## La2RuAgC [P4/mmm]
PBEsol+DMFT results
linear specific heat coefficient γ: 7.170 mJ/(mol K²)

## Al$_5$NiRu$_5$Nb [#119]
PBEsol+DMFT results
linear specific heat coefficient γ: 12.13 mJ/(mol K²)

## Cs$_2$HAsO$_4$·2H$_2$O [#14]
r2SCAN results
vibrational entropy at 50 K: 57 J/(mol K)
vibrational entropy at 100 K: 127 J/(mol K)
vibrational entropy at 200 K: 230 J/(mol K)
vibrational entropy at 298 K: 307 J/(mol K)
vibrational entropy at 600 K: 473 J/(mol K)
vibrational entropy at 1000 K: 617 J/(mol K)

## Mg$_{23}$La$_6$Si [#225]
r2SCAN results
E above hull: 0.0 meV atom⁻¹
cohesive energy of the solid: 2.43 eV per atom
D(E$_F$): 0.66 per eV per atom
Sommerfeld constant without mass enhancement: 46.8 mJ/(mol K²)
ρ: 2.99 g/cc

## Ca$_3$IrC$_3$N$_3$ [#176]
r2SCAN results
isochoric heat capacity C$_V$ at T = 50 K: 43 J/(mol K)
isochoric heat capacity C$_V$ at T = 100 K: 95 J/(mol K)
isochoric heat capacity C$_V$ at T = 200 K: 154 J/(mol K)
isochoric heat capacity C$_V$ at T = 298 K: 184 J/(mol K)
isochoric heat capacity C$_V$ at T = 600 K: 219 J/(mol K)
isochoric heat capacity C$_V$ at T = 1000 K: 235 J/(mol K)

## ScTi4Rh5 [P4/mmm]
r2SCAN results
E above hull: 26 meV atom⁻¹
cohesive energy of the solid: 5.84 eV per atom
D(E$_F$): 1.04 per eV per atom
Sommerfeld constant without mass enhancement: 24.4 mJ/(mol K²)
ρ: 8.23 g/cc

## PtPd$_3$Sr$_2$Sb$_4$ [#115]
r2SCAN results
E above hull: 12 meV atom⁻¹
cohesive energy of the solid: 4.00 eV per atom
D(E$_F$): 0.41 per eV per atom
Sommerfeld constant without mass enhancement: 9.6 mJ/(mol K²)
ρ: 8.33 g/cc
ΔH$_f$ (incl. SOC): -0.814 eV per atom

## SnPt$_2$Sc [#59]
r2SCAN results
E above hull: 74 meV atom⁻¹
cohesive energy of the solid: 5.62 eV per atom
D(E$_F$): 0.50 per eV per atom
Sommerfeld constant without mass enhancement: 4.72 mJ/(mol K²)
ρ: 13.11 g/cc
ΔH$_f$ (incl. SOC): -0.919 eV per atom

## NiFe$_4$Mn$_2$ (0001) [#166], 13.9 Å film
PBEsol+DMFT results
linear specific heat coefficient γ: 100.87 mJ/(mol K²)

## PtCo$_2$Hf$_8$ [#12]
r2SCAN results
E above hull: 112 meV atom⁻¹
cohesive energy of the solid: 6.27 eV per atom
D(E$_F$): 0.55 per eV per atom
Sommerfeld constant without mass enhancement: 14.4 mJ/(mol K²)
ρ: 13.55 g/cc
ΔH$_f$ (incl. SOC): -0.273 eV per atom

## Cr$_2$W$_4$NbZrN$_4$ [#107], -1.2% uniaxial strain along [001]
PBEsol+DMFT results
linear specific heat coefficient γ: 11.89 mJ/(mol K²)

## hexagonal InNi$_3$, +4.5% biaxial strain in the (11-20) plane
PBEsol+DMFT results
linear specific heat coefficient γ: 27.180 mJ/(mol K²)
experiment: InNi3 (P63/mmc): Sommerfeld coefficient = 51.6 mJ/(mol K²) (with the phonons' share taken from Ni₃Sn, at a low temperature, from the heat capacity, on a sintered polycrystal)

## AlBeB [#216]
r2SCAN results
E above hull: 0.0 meV atom⁻¹
cohesive energy of the solid: 4.61 eV per atom
D(E$_F$): 0.013 per eV per atom
Sommerfeld constant without mass enhancement: 0.09 mJ/(mol K²)
ρ: 2.56 g/cc

## MoInO$_4$ [#15]
r2SCAN+U results
vibrational entropy at 50 K: 7.2 J/(mol K)
vibrational entropy at 100 K: 28.8 J/(mol K)
vibrational entropy at 200 K: 75.6 J/(mol K)
vibrational entropy at 298 K: 116.4 J/(mol K)
vibrational entropy at 600 K: 205.8 J/(mol K)
vibrational entropy at 1000 K: 278.4 J/(mol K)

## PtPd$_3$La$_2$Si$_4$ [#115]
r2SCAN results
E above hull: 45 meV atom⁻¹
cohesive energy of the solid: 5.44 eV per atom
D(E$_F$): 0.51 per eV per atom
Sommerfeld constant without mass enhancement: 11.9 mJ/(mol K²)
ρ: 8.20 g/cc
ΔH$_f$ (incl. SOC): -0.983 eV per atom

## Be$_4$IrCr [#216]
r2SCAN results
E above hull: 0.0 meV atom⁻¹
cohesive energy of the solid: 4.77 eV per atom
D(E$_F$): 0.16 per eV per atom
Sommerfeld constant without mass enhancement: 2.28 mJ/(mol K²)
ρ: 8.14 g/cc
ΔH$_f$ (incl. SOC): -0.464 eV per atom

## Pd$_2$ScSi$_2$ [#36]
r2SCAN results
E above hull: 23 meV atom⁻¹
cohesive energy of the solid: 5.14 eV per atom
D(E$_F$): 0.46 per eV per atom
Sommerfeld constant without mass enhancement: 5.40 mJ/(mol K²)
ρ: 6.52 g/cc

## Al$_2$Ga$_3$Y$_3$ [#63]
r2SCAN results
E above hull: 24 meV atom⁻¹
cohesive energy of the solid: 4.18 eV per atom
D(E$_F$): 0.50 per eV per atom
Sommerfeld constant without mass enhancement: 9.44 mJ/(mol K²)
ρ: 5.17 g/cc

## GaBiO$_3$ [#161]
PBEsol results
min. optical phonon freq. at Γ (imag. as negative): 88.95 cm⁻¹
isotropically averaged linear thermal expansion coefficient (TEC) at 300 K: 8.834 ppm/°C
Grüneisen coefficient at a temperature of 300 K: 1.114
C$_p$ at 300 K: 103.55 J/(mol K)
298.15 K entropy: 118.20 J/(mol K)

## Au$_5$Ba$_3$ [#63]
r2SCAN results
E above hull: 0.0 meV atom⁻¹
cohesive energy of the solid: 3.71 eV per atom
D(E$_F$): 0.38 per eV per atom
Sommerfeld constant without mass enhancement: 7.12 mJ/(mol K²)
ρ: 9.66 g/cc
ΔH$_f$ (incl. SOC): -0.794 eV per atom

## VFeRu2 [P4/mmm]
r2SCAN results
E above hull: 0.0 meV atom⁻¹
cohesive energy of the solid: 5.70 eV per atom
D(E$_F$): 0.47 per eV per atom
Sommerfeld constant without mass enhancement: 4.44 mJ/(mol K²)
ρ: 9.67 g/cc

## ZrAl3-type InPd$_3$
r2SCAN results
isochoric heat capacity C$_V$ at T = 50 K: 38.4 J/(mol K)
isochoric heat capacity C$_V$ at T = 100 K: 74.4 J/(mol K)
isochoric heat capacity C$_V$ at T = 200 K: 92.4 J/(mol K)
isochoric heat capacity C$_V$ at T = 298 K: 96.4 J/(mol K)
isochoric heat capacity C$_V$ at T = 600 K: 98.8 J/(mol K)
isochoric heat capacity C$_V$ at T = 1000 K: 99.6 J/(mol K)

## Cu9Al4 with Ni on 4 of 36 Cu sites
r2SCAN results
volume change on formation from the elements: -4.32 %
formation energy (E$_{form}$): -0.276 eV/atom
energy relative to the lowest-energy decomposition products: 0.0082 eV/atom

## PtNb$_4$Ta$_5$ [#123]
r2SCAN results
E above hull: 64 meV atom⁻¹
cohesive energy of the solid: 7.26 eV per atom
D(E$_F$): 1.04 per eV per atom
Sommerfeld constant without mass enhancement: 24.4 mJ/(mol K²)
ρ: 13.8 g/cc
ΔH$_f$ (incl. SOC): -0.146 eV per atom

## GaZr$_2$N [#166]
r2SCAN results
E above hull: 109 meV atom⁻¹
cohesive energy of the solid: 5.98 eV per atom
D(E$_F$): 0.35 per eV per atom
Sommerfeld constant without mass enhancement: 3.32 mJ/(mol K²)
ρ: 6.88 g/cc

## ZnMg$_2$Sb$_2$ [#72]
r2SCAN results
E above hull: 62 meV atom⁻¹
cohesive energy of the solid: 2.30 eV per atom
D(E$_F$): 0.10 per eV per atom
Sommerfeld constant without mass enhancement: 1.15 mJ/(mol K²)
ρ: 4.96 g/cc
ΔH$_f$ (incl. SOC): -0.301 eV per atom

## HfZr3C2 [R-3m]
r2SCAN, harmonic results
upper edge divided by lower edge of the lowest-frequency gap in the r2SCAN phonon spectrum (set to 1 without a gap): 1.97
zero-point energy (r2SCAN): 55.8 meV atom⁻¹
r2SCAN phonon entropy S$_{ph}$(298 K): 140.4 J/(mol K)
volumetric lattice heat capacity C$_V$/V at 298 K from r2SCAN harmonic phonons: 1.965 MJ/(m³·K)

## PuLi$_3$As$_2$ [#164]
r2SCAN results
E above hull: 0.0 meV atom⁻¹
cohesive energy of the solid: 3.33 eV per atom
D(E$_F$): 0.09 per eV per atom
Sommerfeld constant without mass enhancement: 1.32 mJ/(mol K²)
ρ: 6.32 g/cc
ΔH$_f$ (incl. SOC): -1.031 eV per atom

## CaGeS$_3$O$_{12}$ [#161]
r2SCAN results
vibrational entropy at 50 K: 20 J/(mol K)
vibrational entropy at 100 K: 73 J/(mol K)
vibrational entropy at 200 K: 182 J/(mol K)
vibrational entropy at 298 K: 277 J/(mol K)
vibrational entropy at 600 K: 498 J/(mol K)
vibrational entropy at 1000 K: 694 J/(mol K)

## BaCuSO [Pmmm], -1.5% uniaxial strain along [001]
PBEsol+DMFT results
linear specific heat coefficient γ: 4.392 mJ/(mol K²)

## LiCeO2 [P21/c]
r2SCAN+U results
vibrational entropy at 50 K: 5.2 J/(mol K)
vibrational entropy at 100 K: 20.4 J/(mol K)
vibrational entropy at 200 K: 56.0 J/(mol K)
vibrational entropy at 298 K: 85.6 J/(mol K)
vibrational entropy at 600 K: 148.0 J/(mol K)
vibrational entropy at 1000 K: 197.2 J/(mol K)

## RhNiSrGe$_2$ [#119]
r2SCAN results
E above hull: 47 meV atom⁻¹
cohesive energy of the solid: 4.57 eV per atom
D(E$_F$): 0.52 per eV per atom
Sommerfeld constant without mass enhancement: 6.10 mJ/(mol K²)
ρ: 7.08 g/cc